First-principles data

- HgNi2I6 (P-31m): HSE06 theoretical energy gap 2.23 eV
- Ti5CrRh4 (P4/mmm): r2SCAN maximum sphere-projected spin moment 1.21 μ_B
- BaSrZnN2 (I4mm): r2SCAN Bader volume averaged over Ba sites 25.7 Å^3, Bader volume averaged over Sr sites 19.7 Å^3, Bader volume averaged over Zn sites 20.5 Å^3, Bader volume averaged over N sites 19.2 Å^3
- SnZnSeTe (P63mc), sheet, 2 layers: r2SCAN+rVV10 cleaving energy 0.38 J/m²
- Sc6As2P3Te (C2/m): r2SCAN barycentre of the filled part of the P 3p band referenced to the Fermi energy -3.17 eV, occupation n_5s per Te atom 1.7, barycentre of the filled part of the Te 5s band referenced to the Fermi energy -12.42 eV, occupation n_5p per Te atom 4.6, barycentre of the filled part of the Te 5p band referenced to the Fermi energy -4.00 eV
- NaLiCuF6 (P-31c): r2SCAN (remark: doubtful: it includes the strain energy of another functional's geometry) E_f -2.14 eV atom⁻¹
- Y3SnTe2 (C2/c): r2SCAN+rVV10 Drude plasma energy ħΩ_p 3.58 eV, root-mean-square Fermi velocity 6.90 ×10⁵ m/s, ρλ 27.0 ×10⁻¹⁶ Ω m², lowest Drude plasma frequency 3.40 eV, maximum plasma frequency 3.71 eV, ρλ product along the best axis 25.3 ×10⁻¹⁶ Ω m²
- Y5Si4 (Pnma), dilute Ca impurity: r2SCAN (remark: it replaces Y; with a chemical potential of -0.44 eV for the replaced atom) E_sol relative to the pure solute element -0.12 eV
- LiBa4Ga5Se12 (P-42_1c): HSE06 V/N 28.1 Å^3/atom; vs experiment: volume 27.35 Å³/atom (93 K, diffraction)
- Ca3CuIrO6 (C2/c): r2SCAN first-neighbor distance r(Cu–O) 1.96 Å, first-neighbor distance r(Ir–O) 1.99 Å, first-neighbor distance r(Ca–O) 2.34 Å
- B19 MoRh (Pmma): LAK theoretical energy gap 0.00 eV; vs experiment: MoRh (phase not stated): band gap 0 eV (a metal, no gap)
- a-ZrO2 with a GaMn overlayer: r2SCAN (remark: a learned potential made the glass) work function of the separated electrode 4.42 eV, unrelaxed work of adhesion 0.833 J/m²
- YTeO3(NO3) (Cmce): r2SCAN+rVV10 u_rms(Y) along a at 298 K 0.076 Å, u_rms(Y) along b at 298 K 0.106 Å, rms displacement of Y along c at 298 K 0.084 Å, u_rms(N) along a at 298 K 0.147 Å, u_rms(N) along b at 298 K 0.109 Å, rms displacement of N along c at 298 K 0.106 Å
- Mo4Fe2Si5 (Ibam): r2SCAN E_f -0.33 eV atom⁻¹
- HfZrO4 (Pc), Si on Hf's site next to Sr on Hf's site, an ordered alloy: HSE06 (remark: the host may rearrange around Si_Hf–Sr_Hf(0)) metastable E(0/−) - E_VBM 1.94 eV, metastable E_CBM - E(0/−) 3.64 eV
- La2Zn (C2/m): r2SCAN absorption cross section per unit volume of a small sphere in water from 400 to 700 nm 17 μm²/μm³, absorption cross section per unit volume of a small sphere in water from 700 to 1350 nm 3.6 μm²/μm³
- RaMgPH (P3m1): r2SCAN V/N 22.9 Å^3/atom
- LiAc4AgO8 (Cmmm): r2SCAN electron DOS effective mass 2.8 mₑ, conduction band effective density of states Nc at room temperature 1.2e+20 cm⁻³, energy separation between the two lowest conduction bands 4.13 eV, hole effective mass mh* 2.1 mₑ, hole density-of-states effective mass 4.8 mₑ, effective valence band density of states (300 K) 2.6e+20 cm⁻³
- CeCu2NpO2Se2 (P4mm): r2SCAN first-neighbor distance r(Ce–O) 2.35 Å, first-neighbor distance r(Np–O) 2.35 Å, first-neighbor distance r(Cu–Se) 2.50 Å
- ZrRhAu2 (I4/mmm): r2SCAN asymmetry parameter of the electric field gradient at Zr 0.00, Vzz at the Rh nucleus -11.3 ×10²¹ V/m², asymmetry parameter of the electric field gradient at Rh 0.00
- Sr4PbO5 (I4), neutral O vacancy (VO) (5-fold site), 40-atom simulation cell: LDA theoretical widest band gap in the vicinity of the Fermi level 1.252 eV, theoretical energy gap between occupied and unoccupied states 1.252 eV
- AgCuS (Pnma), H interstitial defect (H_i): HSE06 E(+/−) - E_VBM 0.59 eV, E_CBM - E(+/−) 0.63 eV
- Fe3Pt (Pmmn): r2SCAN D(E) averaged from about 0.4 eV below to about 0.4 eV above EF 0.818 states/eV per atom, DOS spin polarization near EF -67.98 %, highest spin moment of any atom 2.936 μ_B; vs experiment: Fe3Pt (Pm-3m): ordered moment 2.7 μB (for Fe)
- WMoMn2P4 (P-6m2): r2SCAN ρλ along the worst axis 25.8 ×10⁻¹⁶ Ω m²